r2SCAN, for one domain at 0 K gives beta-AgI [P63mc] an abs(d_33) of 16.5 pC/N. r²SCAN predicts that zinc-blende ZnO has a calculated E_gap of 1.14 eV. As measured, ZnO (F-43m) has a band gap of 3.27 eV (zinc blende). MACE-MPA-0 (machine-learned potential) predicts that ScSi2TaO8 [I-4, No. 82] has an average volume per atom of 9.7 Å^3/atom. PBE predicts that FeB4 [P42/nmc, No. 137] has a calculated E_gap of 1.70 eV. Measurements on FeB4 (Pnnm) find a band gap of 0 eV (a metal, no gap). r²SCAN gives MoCuSi2 [P4/nmm, No. 129] a magnetization M of 0.00 Bohr magnetons per atom. PBEsol predicts that WMoCV [P3m1, No. 156] has a frequency of the lowest Γ-point optical mode (negative values denote imaginary frequencies) of -75.74 cm-1. r²SCAN predicts that NaLi5Sn2 [I-42d, No. 122] has a magnetization M of 0.00 Bohr magnetons per atom. r²SCAN predicts that TiIrSn [F-43m, No. 216] has a ⟨σ_abs⟩/V over the 700–1350 nm band for a small sphere in H₂O of 2.9 μm² per μm³ and a ⟨σ_abs⟩/V over the 400–700 nm band for a small sphere in H₂O of 13.1 μm² per μm³.